DFT results

MEAM (force field) predicts that Pd (Fm-3m) has a V/N of 14.7 Å³/atom. Measurements on it find a volume of 14.75 Å³/atom (diffraction).
MACE-MPA-0+D3(BJ) (machine-learned potential) gives Kr (Fm-3m) (+1% biaxial strain in the (111) plane) a V/N of 49.5 Å³/atom.
r2SCAN gives La4Pt2Au (I4_1/amd) a V/N of 30.8 Å³/atom.
r2SCAN gives MgNi3O6 (C2/m) a V/N of 10.1 Å³/atom.
TM predicts that ScGaAl2N4 (P2/m) has a V/N of 9.4 Å³/atom.
r2SCAN predicts that Ca2Cu4GeSi (P-3m1) has a V/N of 18.1 Å³/atom.
r2SCAN+U gives Mg2Mn2VO5 (Immm) a V/N of 10.1 Å³/atom.
rigid-ion Morse (force field) gives Mg2ZnO3 (Cmcm) a V/N of 11.1 Å³/atom.
r2SCAN gives Zr3FeGe2 (Pnma) a V/N of 18.6 Å³/atom.
r2SCAN predicts that Ba3MgO4 (Pmc21) has a V/N of 19.7 Å³/atom.
HSE06 gives Zn3Al3N5 (R3m) a V/N of 11.0 Å³/atom.
r2SCAN+U+rVV10 gives Ti2IBr3 (Pmn2_1) a V/N of 29.4 Å³/atom.
r2SCAN predicts that ScAl2Ge (I4/mmm) has a V/N of 17.3 Å³/atom.
r2SCAN+U gives FePO4 (Pc) a V/N of 15.7 Å³/atom. As measured, FePO4 (P3121) has a volume of 13.62 Å³/atom (173 K, diffraction).
PBEsol predicts that MgZrRhIn (F-43m) has a V/N of 17.6 Å³/atom.
r2SCAN predicts that AgBiCdF6 (P-6) has a V/N of 13.1 Å³/atom.